DFT results

crystal  space group  system  theory  remark  result  experimental value
orthorhombic Sb₂O₃ (antimony trioxide)  Pccn  F-on-O substitution (FO), 4c site (0.25, 0.25, 0.02), most favorable growth conditions for this defect  r2SCAN with HSE06 band edges  -  formation energy with Fermi level at valence band top (charge +1) -1.70 eV; formation energy with Fermi level at valence band top (charge -1) 3.36 eV  -
monoclinic TiFeLi₂O₄  Cc  -  r2SCAN+U  -  electron density of states mass 3.8 m_e; effective density of conduction states at 300 K 1.8e+20 per cm³; distance to the next conduction band of its spin 0.00 eV; hole mass 28 m_e; hole density of states mass 15 m_e; effective density of valence states at 300 K 1.4e+21 per cm³  -
FeGaRuO6  P-31c  at 300 K  r2SCAN+U  -  frequency below which heat is carried in 100 nm grains (50%) 89 cm-1; frequency below which heat is carried in 100 nm grains (90%) 207 cm-1  -
tetragonal Ta₂CN  I4₁/amd  -  revTPSS  doubtful: it includes the strain energy of another functional's geometry  formation energy -0.85 eV per atom  -
orthorhombic CaKAsO₄  Cmcm  -  r2SCAN meta-GGA  -  gap slope with pressure 49.3 meV/GPa; computed gap slope with log volume -3.53 eV; computed least direct gap slope with log volume -3.22 eV; hydrostatic bulk modulus 71.5 GPa  -
rhombohedral Ga₂SeS  R3m  -  r2SCAN+rVV10  -  net magnetic moment 0.00 μB per atom  -
orthorhombic Zn₂CdTe₃  Imm2  temperature: 900, bands: hse06, carriers: holes, doping: 19  perturbation theory (r2SCAN)  -  electronic permittivity, as AMSET was given it 7.8  -
kesterite Cu2ZnGeS4  I-4  As substituting for Ge, 1 in 4  HSE06 hybrid DFT  -  computed widest gap near the Fermi level 0.823 eV; computed gap between filled and empty levels 0.000 eV  undoped Cu2ZnGeS4 (I-4): band gap 2.25 eV (single crystal, spectroscopic ellipsometry at room temperature)
rhombohedral Sn₂CdMg₂S₅  R3m  -  DFT (PBEsol)  doubtful  mean electron effective mass 0.76 electron masses  -
monoclinic PmPr₂Cs₃S₆  C2/m  H interstitial defect (Hᵢ), in the growth limit that most favours this defect  r2SCAN+rVV10 with HSE06 band edges  -  formation energy with Fermi level at valence band top (charge +1) -0.20 eV; formation energy with Fermi level at valence band top (charge -1) 3.94 eV  -
Ca3Cu2O4Br2  I4/mmm  sheet, 1 layer  rVV10  doubtful  work function 5.95 eV  -
rhombohedral CeNa₂KI₆  R3  -  r2SCAN+U  -  band centre from the valence band top (filled shells, I 5p) -1.39 eV  -
tetragonal Rh₁₄FeMn  P4/mmm  -  r2SCAN meta-GGA  -  volume 13.7 Å³ per atom  -
tetragonal PbCuTi₂  P4/mmm  -  PET-OMat-S (machine-learned potential)  -  lowest optical phonon at the zone centre (negative if imaginary) 101.1 cm⁻¹  -
Y10IrAl3  P63/mmc  -  r2SCAN meta-GGA  -  field gradient Vzz (Al) -1.45 ×10²¹ V/m²; field gradient's asymmetry (Al) 0.70; quadrupole coupling size (Al) 5.15 MHz; highest NQR line (Al) 1.43 MHz  -
trigonal SnMo₃S₅Se₃  P3m1  neutral antisite Se on the Mo sublattice (SeMo) (next to 6 S), periodic cell with 36 atoms  r2SCAN+rVV10  doubtful  net spin moment of the cell 0.179 μB; largest spin moment on one atom 0.076 μB  -